Calculated properties

- ScSiBi4 in Cmcm: r2SCAN+rVV10 volume 29.7 A^3/atom
- In-Bi compound InBi5 in Cmmm: r2SCAN+rVV10 resistivity–mean free path product along the worst axis 14.5 ×10⁻¹⁶ Ω m²
- Y-Ru-In compound Y6RuIn2 in Pmm2: r2SCAN log-log slope of magnetic moment versus volume -0.63, bulk modulus B 57.2 GPa
- copper nickel plutonium oxide (CuNiPuO6) in P42nm: r2SCAN+U μ_0M_s 0.12 T, spin polarization P at the Fermi energy 100 %
- K2PdSe2 in Immm, electrons: HSE06 + spin-orbit coupling thermopower at 600 K for a doping level of 1e+18 cm⁻³ -669 uV/K, thermopower at 600 K for a doping level of 1e+19 cm⁻³ -471 uV/K, thermopower at 600 K for a doping level of 1e+20 cm⁻³ -273 uV/K, thermopower at 600 K for a doping level of 1e+21 cm⁻³ -88 uV/K
- orthorhombic SnWO4(100) on an orthorhombic Mg2SiO4(100) substrate: r2SCAN+rVV10 with HSE06 band edges hole barrier from SnWO4 into Mg2SiO4 1.45 eV, electron barrier from Mg2SiO4 into SnWO4 -3.56 eV
- molybdenum phosphide (Mo3P2) in Pnma: r2SCAN imaginary dielectric function ε_2 (interband only) at 0.5 eV 76, imaginary dielectric function ε_2 (interband only) at 0.75 eV 55, imaginary dielectric function ε_2 (interband only) at 1 eV 42, imaginary dielectric function ε_2 (interband only) at 1.25 eV 32, imaginary dielectric function ε_2 (interband only) at 1.5 eV 27, imaginary dielectric function ε_2 (interband only) at 2 eV 23
- calcium niobium iridium germanide (Ca2NbIr4Ge3) in P-4m2: r2SCAN occupation n_4d per Nb atom 4.2, band center ε_4d − E_F of occupied Nb states -3.14 eV, occupation n_5d per Ir atom 8.2, band center ε_5d − E_F of occupied Ir states -3.17 eV, occupation n_4s per Ge atom 1.4, band center ε_4s − E_F of occupied Ge states -9.70 eV
- Tl3LiSb2Se6 in C2/m: r2SCAN+rVV10 unscreened Drude plasma energy 2.73 eV, minimum unscreened ħω_p over polarizations 2.27 eV, lowest bulk plasmon energy 14.95 eV, solar absorptance of an opaque sample 54 %, visible light transmittance of a 10 nm film 22 %, bandwidth of hyperbolic dispersion 0.00 eV
- Pd-Cu-Zn-Al compound PdCuZnAl in P4mm: r2SCAN shear modulus μ 49.1 GPa, tensile modulus 133 GPa, Poisson's ratio σ 0.35, D_calc 8.13 g/cm^3, bulk modulus B 148 GPa, A^U 4.2
- Sr4Bi2O in I4/mmm, holes: HSE06 + spin-orbit coupling thermopower at 900 K for a doping level of 1e+18 cm⁻³ 527 uV/K, thermopower at 900 K for a doping level of 1e+19 cm⁻³ 358 uV/K, thermopower at 900 K for a doping level of 1e+20 cm⁻³ 176 uV/K, thermopower at 900 K for a doping level of 1e+21 cm⁻³ 45 uV/K
- NaNp2F9 in Pnma: r2SCAN volume 13.8 A^3/atom; vs experiment: volume 14.08 Å³/atom (diffraction)
- Li3GdB2O6 in P21/c: r2SCAN incompressibility 86 GPa
- Y2Co14B in P42/mnm: r2SCAN nearest-neighbour Co–B distance 2.01 Å, nearest-neighbour spacing d(Co–Co) 2.30 Å, nearest-neighbour Y–B distance 2.77 Å, nearest-neighbour Y–Co distance 2.92 Å
- iron indium antimonide (Fe4InSb12) in Im-3: r2SCAN band center ε_5s − E_F of occupied Sb states -9.31 eV, occupation n_5p per Sb atom 3.3, band center ε_5p − E_F of occupied Sb states -3.13 eV
- Rh-Pd-Ga compound RhPdGa2 in P4/mmm: r2SCAN average Bader volume per Rh atom 16.6 Å³, average Bader volume per Pd atom 16.3 Å³, average Bader volume per Ga atom 11.6 Å³
- barium uranium oxide (Ba6UO8) in Fm-3m: r2SCAN+U total magnetic moment per atom 0.13 Bohr magnetons per atom
- niobium technetium nickel boride (Nb5TcNi2B6) in Amm2: PBEsol resistivity of a square wire of width 8 nm at 300 K 39.2 uOhm cm
- tetragonal NaMgAs(001) deposited on TiO2(100) [P42/mnm]: r2SCAN+rVV10 interface separation energy 0.531 J/m^2, closest atomic contact across the interface 2.40 Å, interfacial dipole energy -2.52 eV
- Y-Sc-Ga compound YScGa6 in P4/mmm: r2SCAN σ_abs/V for a small spherical nanoparticle in water at λ = 400–700 nm 9.7 μm²/μm³, σ_abs/V for a small spherical nanoparticle in water at λ = 700–1350 nm 3.7 μm²/μm³
- CsNa3Li12Ge4O16 in I4/m, at 300 K: r2SCAN cutoff frequency for 50% of the phonon heat transport in 100 nm grains 53 1/cm, cutoff frequency for 90% of the phonon heat transport in 100 nm grains 325 1/cm
- SrCaNi10 in Pmmm: r2SCAN density of electronic states at ε_F 0.89 per eV per atom
- orthorhombic ZnSb in Pbca, Te on Sb's site, in the growth that favours it most: r2SCAN with HSE06 band edges E_form at the VBM (q = +1) 0.88 eV, E_form at the VBM (q = -1) 1.51 eV
- wurtzite ZnO in P63mc, Mo on Zn's site: r2SCAN with HSE06 band edges (remark: further charges may be stable) no. of unpaired electrons for defect charge +4 0.00, no. of unpaired electrons for defect charge +3 1, no. of unpaired electrons for defect charge +2 2